Simulation summary

crystal, symmetry, case, theory, remark, result, measured
Ti₄WSi₃, I4/mcm, -, PBE, -, ρ_calc 6.27 g/cm3; energy above the lowest-energy combination of other phases -6 meV/atom; cohesive energy per atom 6.10 eV atom⁻¹; DOS at the Fermi level 0.57 per eV per atom, -
Os2FeSi, Fm-3m, -, r²SCAN, -, maximum on-site magnetic moment 3.19 μ_B; saturation magnetization 0.91 T; modulus of the electron spin polarization P(EF) 81 %; energetic preference for ferromagnetism over the lowest-lying alternative ordering 19 meV per magnetic atom, -
Cl₄O₇, P1, -, r²SCAN+D4, -, formation energy from the elements 0.14 eV atom⁻¹, -
RuPtAgTa, F-43m, -, r²SCAN, -, lowest zone-center optical phonon frequency (negative if imaginary) 130.5 1/cm, -
L21 ScPt₂Sn, -, -, r²SCAN, -, formation energy from the elements -0.93 eV atom⁻¹, -
B20 PtAl, -, -, PET-OMAD-S (machine-learned potential), -, G_VRH 71.12 GPa; Hill Young's modulus EH 188.9 GPa; stiffness matrix element C11 286.9 GPa; stiffness matrix element C12 131.5 GPa; stiffness matrix element C44 67.06 GPa; Poisson's ratio (Voigt–Reuss–Hill average) 0.328, -
Na₄H₃Cl, Pm-3m, -, LDA, -, bulk modulus B0 28 GPa, -
Zn₄InGaO₇, P6₃/mmc, -, "r²SCAN+rVV10 with independent particles and HSE06's gap, where absorption reaches 1 per μm", -, E(α = 1 μm⁻¹) 2.87 eV, -
KPt₂As₂, C2/m, -, r²SCAN+rVV10, -, width of the photon-energy interval showing hyperbolic behaviour 0.65 eV; CIELAB chroma 9; L* 72; colour coordinate a* -4; colour coordinate b* 8; minimum ħω_p over polarizations 1.13 eV, -
NaInS₂, R-3m, -, "r²SCAN, of the electrons alone, at long wavelengths", -, RI 2.311; birefringence Δn 0.323, -
TiHgB, P-3m1, -, PBE, -, average volume per atom 14.4 A^3/atom, -
CdCl2-type CoCl2, R-3m, +0.8% uniaxial strain along [11-20], rVV10, -, average volume per atom 20.9 A^3/atom, unstrained CoCl2 (R-3m): volume = 21.09 Å³/atom (diffraction)
chalcopyrite lithium gallium ditelluride, -, pressurized to 1 GPa, LDA, -, directional harmonic mean hole mass ⟨1/mh*⟩⁻¹ 0.318 m0, -
tantalum monosulfide (TaS), P6₃/mmc, -, r²SCAN, -, net spin moment 0.00 μB per atom, -
boron subphosphide (B₆P), R-3m, -, PBEsol, without LO-TO splitting, ω_max(Γ) 1057 1/cm, -
CaGaSnH, P3m1, -, HSE06@PBE, -, "calculated direct gap Eg,dir 1.628 eV", -
LiBaSb, P63/mmc, -, "r²SCAN, harmonic", -, r2SCAN ratio of the top to the bottom of the first phonon gap (1 if gapless) 1.75; maximum phonon energy ħω_max (r²SCAN) 341 1/cm; r2SCAN-calculated lowest optical vibrational frequency at Γ (minus sign for imaginary modes) 64 1/cm, -
RbFeSi2O6, P1, -, r²SCAN+U, -, ρ_calc 3.09 g/cm3, -
body-centered cubic elemental lithium, -, "biaxial ε∥ = -0.8%, (001) plane", rev-vdW-DF2, -, "in-plane ρλ product 9.482 10⁻¹⁶ Ω m²; ρλ product along [001] 9.477 10⁻¹⁶ Ω m²; E_strained − E_unstrained -0.098 meV/atom; average in-plane normal stress (+ tensile, − compressive) 0.047 GPa", -
ReTeCl, P-1, -, r²SCAN+rVV10, -, net spin moment 0.00 μB per atom, -
K2MgF4, I4/mmm, -, rev-vdW-DF2, -, net spin moment 0.00 μB per atom, -
ZnNi₂F₆, P-31m, "element: F, temperature: 800, vacancies: 2", "PET-OMat, by classical dynamics", -, "F diffusion activation energy Ea (2% of F sites vacant, MD with a universal MLIP) 0.57 eV", -
ReGa₂, P6₃/mmc, -, r²SCAN, -, formation energy from the elements 0.31 eV atom⁻¹, -
NaCu₂GeO₄, I-42m, -, r²SCAN, -, ρ_calc 5.29 g/cm3; cohesive energy per atom 4.33 eV atom⁻¹; DOS at the Fermi level 0.23 per eV per atom, -
LiMnO4, Cmcm, -, r²SCAN, -, electron large-polaron effective mass 2.953 m0; electron Fröhlich coupling constant α 2.99; binding energy of the large electron polaron 176.7 meV; average LO phonon energy 57 meV; electronic dielectric constant used for the polaron calculation 3.59; static relative permittivity εs entering the polaron model 7.8, -
CeRe4B4, P42/n, -, r²SCAN, -, calculated band gap Eg 0.00 eV, -
orthorhombic distrontium silicide, -, -, r²SCAN+rVV10, -, formation energy from the elements -0.48 eV atom⁻¹, "formation enthalpy = -119.1 kJ/mol (powder, 298 K, Knudsen effusion mass spectrometry and weight loss)"
ThAu₂Pb, Fm-3m, -, r²SCAN, -, average volume per atom 23.8 A^3/atom, -
potassium hexabromoselenate(IV) (K₂SeBr₆), P4/mnc, -, r²SCAN+rVV10, -, ρ_calc 3.83 g/cm3; energy above the lowest-energy combination of other phases -49 meV/atom; cohesive energy per atom 2.51 eV atom⁻¹, -
FeB-type zirconium monosilicide, -, -, PBEsol, -, ρ_calc 5.722 g/cm3; average nearest-neighbour interatomic distance 2.588 Å; length of lattice vector a 6.949 Å; b-axis length 3.773 Å; length of lattice vector c 5.281 Å; average Zr-site bond length (7 nearest neighbors) 2.770 Å, "density = 5.56 g/cm³ (B27 orthorhombic), a = 6.993, b = 3.784, c = 5.3 Å (powder, Debye-Scherrer XRD, on the paper's own axes)"
Cs₂PtI₂Cl₄, I4/mmm, -, HSE06 under pressure (with r²SCAN+rVV10's cells and pressures), -, change in the lowest direct HSE06 energy gap per unit volumetric strain 3.64 eV, -
RbCu₄TeS₂, P4/mmm, -, r²SCAN, -, electrical resistivity at 300 K 43.1 μΩ·cm, -